Calculated properties

formula & space group & system & theory & result & measured \\
\hline
TaV2N3 & R32 & - & DFT-PBEsol & lowest optical phonon at the zone centre (negative if imaginary) 296.4 cm⁻¹; mean linear thermal expansion coefficient at 300 K 4.508 10⁻⁶/K; thermal expansion coefficient across the c axis at 300 K 4.857 10⁻⁶/K; thermal expansion coefficient along the c axis at 300 K 3.810 10⁻⁶/K; mean Grüneisen parameter at 300 K 1.528; heat capacity at constant pressure at 300 K 104.70 J/(mol K) & - \\
trigonal GaAlAsN & P3m1 & - & PET-OMAD-S (machine-learned potential) & lowest optical phonon at the zone centre (negative if imaginary) 79.26 cm⁻¹; mean linear thermal expansion coefficient at 300 K 4.208 10⁻⁶/K; thermal expansion coefficient across the c axis at 300 K 1.153 10⁻⁶/K; thermal expansion coefficient along the c axis at 300 K 10.32 10⁻⁶/K; mean Grüneisen parameter at 300 K 0.549; heat capacity at constant pressure at 300 K 83.92 J/(mol K) & - \\
cubic TaW & Fd-3m & - & DFT-PBEsol & lowest optical phonon at the zone centre (negative if imaginary) 165.5 cm⁻¹; mean linear thermal expansion coefficient at 300 K 5.310 10⁻⁶/K; mean Grüneisen parameter at 300 K 1.728; heat capacity at constant pressure at 300 K 49.06 J/(mol K); entropy at 298.15 K 69.80 J/(mol K) & - \\
FeAs2 & Pnnm & at 2 GPa & PET-OMAD-S (machine-learned potential) & lowest optical phonon at the zone centre (negative if imaginary) 119.4 cm⁻¹; mean linear thermal expansion coefficient at 300 K 7.550 10⁻⁶/K; mean Grüneisen parameter at 300 K 1.330; heat capacity at constant pressure at 300 K 68.37 J/(mol K); entropy at 298.15 K 79.08 J/(mol K) & FeAs2 (Pnnm) at ambient pressure: heat capacity 17.8 cal/(mol K) (single crystal, 283 to 373 K, constant value given for the temperature range); FeAs2 (loellingite, Pnnm) at ambient pressure: standard entropy 80.06 J/(mol K) (298 K) \\
tetragonal Mg2AgGaTe4 & I-42m & - & DFT-PBEsol & lowest optical phonon at the zone centre (negative if imaginary) 36.19 cm⁻¹; mean linear thermal expansion coefficient at 300 K 4.749 10⁻⁶/K; mean Grüneisen parameter at 300 K 0.476; heat capacity at constant pressure at 300 K 190.72 J/(mol K); entropy at 298.15 K 335.68 J/(mol K) & - \\
cubic WMn2Si & Fm-3m & - & DFT (LDA) & lowest optical phonon at the zone centre (negative if imaginary) 186.7 cm⁻¹; mean linear thermal expansion coefficient at 300 K 6.341 10⁻⁶/K; mean Grüneisen parameter at 300 K 1.890; heat capacity at constant pressure at 300 K 89.16 J/(mol K); entropy at 298.15 K 93.88 J/(mol K) & - \\
tetragonal YNiSiN & P4/nmm & - & PET-OMAD-S (machine-learned potential) & lowest optical phonon at the zone centre (negative if imaginary) 131.3 cm⁻¹; mean linear thermal expansion coefficient at 300 K 9.922 10⁻⁶/K; mean Grüneisen parameter at 300 K 1.771; heat capacity at constant pressure at 300 K 83.88 J/(mol K); entropy at 298.15 K 89.12 J/(mol K) & - \\
half-Heusler HfIrBi & F-43m & - & DFT-PBEsol & lowest optical phonon at the zone centre (negative if imaginary) 139.4 cm⁻¹; mean linear thermal expansion coefficient at 300 K 7.066 10⁻⁶/K; mean Grüneisen parameter at 300 K 1.742; heat capacity at constant pressure at 300 K 73.23 J/(mol K); entropy at 298.15 K 117.93 J/(mol K) & - \\
cubic calcium fluoride (CaF2) & Fm-3m & initial structure: fluorite & PET-OMAD-S (machine-learned potential) & lowest optical phonon at the zone centre (negative if imaginary) 250.1 cm⁻¹; mean linear thermal expansion coefficient at 300 K 19.35 10⁻⁶/K; mean Grüneisen parameter at 300 K 1.767; heat capacity at constant pressure at 300 K 67.83 J/(mol K); entropy at 298.15 K 69.48 J/(mol K) & linear thermal expansion coefficient 20 10⁻⁶/K (293 K), Grüneisen parameter 1.83 (298 K), heat capacity 68.7 J/(mol K), standard entropy 68.51 J/(mol K) (fluorite, 298.15 K) \\
tetragonal ordered Mg0.25Cd0.75Te & I-42m & - & PET-OMAD-S (machine-learned potential) & lowest optical phonon at the zone centre (negative if imaginary) 35.07 cm⁻¹; mean linear thermal expansion coefficient at 300 K 5.685 10⁻⁶/K; mean Grüneisen parameter at 300 K 0.554; heat capacity at constant pressure at 300 K 48.42 J/(mol K); entropy at 298.15 K 91.76 J/(mol K) & - \\
tetragonal LaIrAl6 & P4/mmm & - & DFT-PBEsol & lowest optical phonon at the zone centre (negative if imaginary) 74.90 cm⁻¹; mean linear thermal expansion coefficient at 300 K 9.663 10⁻⁶/K; mean Grüneisen parameter at 300 K 1.430; heat capacity at constant pressure at 300 K 183.20 J/(mol K); entropy at 298.15 K 226.16 J/(mol K) & - \\
orthorhombic ordered Hf0.25Ti0.75N & Pmmm & - & DFT-r2SCAN & lowest optical phonon at the zone centre (negative if imaginary) 145.4 cm⁻¹; mean linear thermal expansion coefficient at 300 K 6.407 10⁻⁶/K; mean Grüneisen parameter at 300 K 1.731; heat capacity at constant pressure at 300 K 38.58 J/(mol K); entropy at 298.15 K 34.64 J/(mol K) & - \\
tetragonal copper gallium diselenide (CuGaSe2) & P4_2/m & - & DFT-r2SCAN & lowest optical phonon at the zone centre (negative if imaginary) 25.20 cm⁻¹; mean linear thermal expansion coefficient at 300 K -4.777 10⁻⁶/K; thermal expansion coefficient across the c axis at 300 K -5.128 10⁻⁶/K; thermal expansion coefficient along the c axis at 300 K -4.076 10⁻⁶/K; mean Grüneisen parameter at 300 K -0.100; heat capacity at constant pressure at 300 K 94.44 J/(mol K) & CuGaSe2 (I-42d): linear thermal expansion coefficient 13.1 10⁻⁶/K (in the basal plane, 295 K); CuGaSe2 (chalcopyrite, I-42d): linear thermal expansion coefficient 13 10⁻⁶/K (along a), linear thermal expansion coefficient 5 10⁻⁶/K (along c) \\
trigonal ScAl5N6 & P31m & - & DFT-PBEsol & lowest optical phonon at the zone centre (negative if imaginary) 222.2 cm⁻¹; mean electronic relative permittivity 5.040; mean linear thermal expansion coefficient at 300 K 3.127 10⁻⁶/K; mean Grüneisen parameter at 300 K 0.736; heat capacity at constant pressure at 300 K 191.8 J/(mol K); entropy at 298.15 K 137.2 J/(mol K) & - \\
tetragonal scheelite bismuth vanadate (BiVO4) & I4_1/a & - & PET-OMAD-S (machine-learned potential) & lowest optical phonon at the zone centre (negative if imaginary) 72.95 cm⁻¹; mean linear thermal expansion coefficient at 300 K 11.84 10⁻⁶/K; mean Grüneisen parameter at 300 K 1.793; heat capacity at constant pressure at 300 K 119.22 J/(mol K); entropy at 298.15 K 138.42 J/(mol K) & BiVO4 (monoclinic, C2/c): linear thermal expansion coefficient 4.664 10⁻⁶/K (ceramic, 298 to 508 K, dilatometry) \\
Cd2AgGaTe4 & I-42m & - & PET-OMAD-S (machine-learned potential) & lowest optical phonon at the zone centre (negative if imaginary) 36.76 cm⁻¹; mean linear thermal expansion coefficient at 300 K 4.091 10⁻⁶/K; mean Grüneisen parameter at 300 K 0.427; heat capacity at constant pressure at 300 K 194.24 J/(mol K); entropy at 298.15 K 365.68 J/(mol K) & - \\
orthorhombic HfTi2C & Cmmm & - & DFT-r2SCAN & lowest optical phonon at the zone centre (negative if imaginary) 148.4 cm⁻¹; mean linear thermal expansion coefficient at 300 K 5.665 10⁻⁶/K; mean Grüneisen parameter at 300 K 1.051; heat capacity at constant pressure at 300 K 85.12 J/(mol K); entropy at 298.15 K 99.12 J/(mol K) & - \\
tetragonal SrPd2As2 & I4/mmm & - & DFT-PBEsol & lowest optical phonon at the zone centre (negative if imaginary) 32.27 cm⁻¹; mean linear thermal expansion coefficient at 300 K 17.52 10⁻⁶/K; mean Grüneisen parameter at 300 K 2.319; heat capacity at constant pressure at 300 K 126.35 J/(mol K); entropy at 298.15 K 209.10 J/(mol K) & heat capacity 124 J/(mol K) (300 K, relaxation calorimetry) \\
cubic Ag2Al & Fm-3m & - & DFT-PBEsol & lowest optical phonon at the zone centre (negative if imaginary) 115.8 cm⁻¹; mean linear thermal expansion coefficient at 300 K 17.75 10⁻⁶/K; mean Grüneisen parameter at 300 K 2.151; heat capacity at constant pressure at 300 K 74.25 J/(mol K); entropy at 298.15 K 120.93 J/(mol K) & Ag2Al (P63/mmc): heat capacity 75.3 J/(mol K) (298 K); Ag2Al (P63/mmc): linear thermal expansion coefficient 23 10⁻⁶/K (293 K, polycrystalline average derived from measured a- and c-axis expansion, X-ray diffraction) \\
MgPd2Ga & Fm-3m & - & DFT (LDA) & lowest optical phonon at the zone centre (negative if imaginary) 122.7 cm⁻¹; mean linear thermal expansion coefficient at 300 K 14.70 10⁻⁶/K; mean Grüneisen parameter at 300 K 2.441; heat capacity at constant pressure at 300 K 97.92 J/(mol K); entropy at 298.15 K 141.84 J/(mol K) & - \\
tetragonal B2PAs & I-42d & - & DFT-PBEsol & lowest optical phonon at the zone centre (negative if imaginary) 212.3 cm⁻¹; mean linear thermal expansion coefficient at 300 K 3.252 10⁻⁶/K; thermal expansion coefficient across the c axis at 300 K 3.285 10⁻⁶/K; thermal expansion coefficient along the c axis at 300 K 3.188 10⁻⁶/K; mean Grüneisen parameter at 300 K 0.718; heat capacity at constant pressure at 300 K 63.80 J/(mol K) & - \\
hcp Ir & P63/mmc & - & DFT (LDA) & lowest optical phonon at the zone centre (negative if imaginary) 130.2 cm⁻¹; mean linear thermal expansion coefficient at 300 K 6.138 10⁻⁶/K; thermal expansion coefficient across the c axis at 300 K 6.131 10⁻⁶/K; thermal expansion coefficient along the c axis at 300 K 6.154 10⁻⁶/K; mean Grüneisen parameter at 300 K 2.532; heat capacity at constant pressure at 300 K 25.09 J/(mol K) & Ir (Fm-3m): linear thermal expansion coefficient 6.5 10⁻⁶/K (273 to 373 K), heat capacity 25 J/(mol K) (293 K); Ir (close-packed, Fm-3m): Grüneisen parameter 2.4; Ir (fcc, Fm-3m): linear thermal expansion coefficient 6.63 10⁻⁶/K (293 to 373 K), linear thermal expansion coefficient 6.6 10⁻⁶/K (293 K) \\
orthorhombic gallium vanadate (GaVO4) & Cmcm & - & DFT (LDA) & lowest optical phonon at the zone centre (negative if imaginary) 151.6 cm⁻¹; mean electronic relative permittivity 4.477; mean linear thermal expansion coefficient at 300 K 5.546 10⁻⁶/K; mean Grüneisen parameter at 300 K 0.648; heat capacity at constant pressure at 300 K 107.58 J/(mol K); entropy at 298.15 K 100.20 J/(mol K) & - \\
cubic Sc6Sn2N & Fm-3m & - & DFT-PBEsol & lowest optical phonon at the zone centre (negative if imaginary) 104.3 cm⁻¹; mean linear thermal expansion coefficient at 300 K 10.86 10⁻⁶/K; mean Grüneisen parameter at 300 K 1.415; heat capacity at constant pressure at 300 K 214.92 J/(mol K); entropy at 298.15 K 277.56 J/(mol K) & - \\